1. Sr2BaSi3O9 (space group #2), hole transport: HSE06 + spin-orbit coupling Seebeck coefficient at 600 K (doping 1e+18 per cm³) 721 μV/K, Seebeck coefficient at 600 K (doping 1e+19 per cm³) 522 μV/K, Seebeck coefficient at 600 K (doping 1e+20 per cm³) 323 μV/K, Seebeck coefficient at 600 K (doping 1e+21 per cm³) 110 μV/K
2. RbFeH2P2O6 (space group #186): r2SCAN+U and HSE06 (remark: signs depend on the cell's orientation) piezoelectric strain coefficient (d15) 11.2 pC/N, piezoelectric strain coefficient (d31) -0.7 pC/N, piezoelectric strain coefficient (d33) 7.8 pC/N
3. LaAsSe (space group Cmce): r2SCAN+rVV10 volume 25 Å³/atom
4. BiGa3In4Ba2 (space group #115): DFT (r2SCAN) electrons per atom (filled shells, Ba 5p) 6.0, band centre from the Fermi level (filled shells, Ba 5p) -14.45 eV, electrons per atom (filled shells, In 5s) 1.2, band centre from the Fermi level (filled shells, In 5s) -5.70 eV, electrons per atom (filled shells, In 5p) 2.1, band centre from the Fermi level (filled shells, In 5p) -3.30 eV
5. IrV6Ge (space group #200), neutral Ir vacancy, 32-atom cell, μ_i = μ_i(pure element): hybrid DFT (HSE06) (remark: doubtful: it includes the strain energy of another functional's geometry) formation energy 5.9 eV
6. ZnLaSbO (space group #129), hole transport: r2SCAN + spin-orbit coupling (remark: The undoped crystal's own electrons and holes change the coefficient by 10 μV/K or more up to 10¹⁹ per cm³ at 300 K, up to 10²⁰ at 600 K and up to 10²⁰ at 900 K, and the second set's often at heavier doping and lower temperature too. Those values, of which some even have their sign reversed, hang on the gap, and on giving electrons and holes the same relaxation time. r2SCAN can close a real gap. HSE06 gives these bands a gap of 0.36 eV) Seebeck coefficient at 900 K (doping 1e+18 per cm³) -31 μV/K, Seebeck coefficient at 900 K (doping 1e+19 per cm³) -12 μV/K, Seebeck coefficient at 900 K (doping 1e+20 per cm³) 132 μV/K, Seebeck coefficient at 900 K (doping 1e+21 per cm³) 97 μV/K
7. Ni6GaB2 (space group Immm): DFT (r2SCAN) formation energy -0.3 eV/atom
8. monolayer MoSe2 on Y(0001): r2SCAN+rVV10 unrelaxed work of separation 1.98 J/m², spacing 2.39 Å, work function of the contact 3.34 eV, change of vacuum level on adding the sheet 1.20 eV
9. Ga2NiZr (space group #107): DFT (r2SCAN) electrons per atom (filled shells, Zr 4d) 3.1, band centre from the Fermi level (filled shells, Zr 4d) -2.72 eV, electrons per atom (filled shells, Ni 3d) 8.8, band centre from the Fermi level (filled shells, Ni 3d) -2.50 eV, electrons per atom (filled shells, Ga 4s) 1.1, band centre from the Fermi level (filled shells, Ga 4s) -7.32 eV
10. SnSr2SeS3 (space group #40): r2SCAN and r2SCAN+rVV10 (remark: signs depend on the cell's orientation) ions' part of the Pockels coefficient (r42) 0.84 pm/V, ions' part of the Pockels coefficient (r23) 0.11 pm/V, ions' part of the Pockels coefficient (r13) -0.72 pm/V, ions' part of the Pockels coefficient (r51) 0.08 pm/V, ions' part of the Pockels coefficient (r33) 0.54 pm/V
11. amorphous Ti0.8La0.2O1.9 in contact with 4H-SiC: dielectric-dependent PBE0 (remark: a learned potential made the glass) calculated insulator gap 4.832 eV
12. tsumgallite (GaO2H), T = 600 K: DFT (r2SCAN) median free path (heat carriers) 13 nm, median speed (heat carriers) 3.5 km/s, median lifetime (heat carriers) 3.4 ps
13. CuGaTe2 (space group I-42d): dielectric-dependent hybrid r2SCAN calculated band gap with spin-orbit coupling 1.16 eV; vs expt.: band gap 1.2 eV
14. tetragonal TiAlN2(001) [rock salt (100)]/tetragonal Bi2O2Se(103): r2SCAN+rVV10 shortest distance across 1.80 Å
15. C7H4FO5PZn2 (space group #14): r2SCAN+rVV10 field gradient Vzz (P) -2.87 ×10²¹ V/m², field gradient's asymmetry (P) 0.77, field gradient Vzz (F) -4.40 ×10²¹ V/m², field gradient's asymmetry (F) 0.60
16. CuCoRu2Al4 (space group #38): PET-OMat-S (machine-learned potential) volume 13 Å³/atom
17. RhNb2Ta2 (space group #139): DFT (r2SCAN) colour CIELAB (L*) 84, colour CIELAB (a*) -1, colour CIELAB (b*) 9, colour CIELAB (C*) 9
18. InBeRbI4 (space group #11): r2SCAN+rVV10 energy above hull 6 meV/atom, cohesive energy 2.81 eV/atom, density 4.50 g/cm³, formation energy with spin-orbit coupling -0.912 eV/atom
19. Na2Se3 (space group Pnma), Na vacancy: r2SCAN with HSE06 band edges (remark: further charges may be stable) transition level above valence band (0/-1) 0.41 eV, transition level below conduction band (0/-1) 0.99 eV
20. BaSr2CrF8 (space group P-1): r2SCAN+U calculated least direct gap 3.24 eV
21. Cd2Pb4Se3S3 (space group P1): PET-OMAD-S (machine-learned potential) (remark: without LO-TO splitting) highest zone-center phonon frequency 212 cm-1
22. La5CaTe8 (space group #82): r2SCAN+rVV10 states at the Fermi level per eV per atom of its element (Ca 3d) 0.21, states at the Fermi level per eV per atom of its element (La 5d) 1.02, states at the Fermi level per eV per atom of its element (La 4f) 0.31, states at the Fermi level per eV per atom of its element (Te 5s) 0.011, states at the Fermi level per eV per atom of its element (Te 5p) 0.066
23. TiNa2TeO6 (space group #225): DFT (r2SCAN) onset of strong absorption (10 per μm) 3.544 eV, reflectance at 589 nm 14.39 %, refractive index at 589 nm 2.222, extinction coefficient at 589 nm 0.000, refractive index at 193 nm 1.637, extinction coefficient at 193 nm 0.746
24. AgLaCs2I6 (space group #164): MACE-MPA-0 (machine-learned potential) elastic constant C11 17.27 GPa, elastic constant C12 8.12 GPa, elastic constant C13 4.86 GPa, elastic constant C33 21.99 GPa, elastic constant C44 -0.72 GPa
25. ZnRu3Ti4 (space group #47): DFT (r2SCAN) interband ε2 (3 eV) 27, interband ε2 (5 eV) 11
26. AlW3 (space group #223), Al-site Cd, on 1 of 8 sublattice sites: BEEF-vdW (remark: doubtful: it includes the strain energy of another functional's geometry) substitution energy 2.6 eV
27. HgKO (space group #12): MACE-MPA-0 (machine-learned potential) volume 26 Å³/atom
28. ordered In0.6Ga0.4P (space group #5): DFT (r2SCAN) calculated smallest direct gap 1.454 eV
29. GaBe2C (space group #166): DFT (r2SCAN) volume 10 Å³/atom
30. RbIn3S5 (space group P2/m): hybrid DFT (HSE06) calculated least direct gap 2.15 eV, calculated band gap with spin-orbit coupling 2.15 eV, density 4.32 g/cm³, energy above competing phases 2 meV/atom
31. ilmenite-type NbLiO3, ε_[1-100] = +0.75%, uniaxial: DFT (PBEsol) calculated smallest direct gap 3.942 eV; vs expt.: unstrained NbLiO3 (R3c): smallest direct gap 3.8 eV (single crystal, optical absorption)
32. Ca2NaKBr6 (space group #146): r2SCAN+rVV10 formation energy -2.1 eV/atom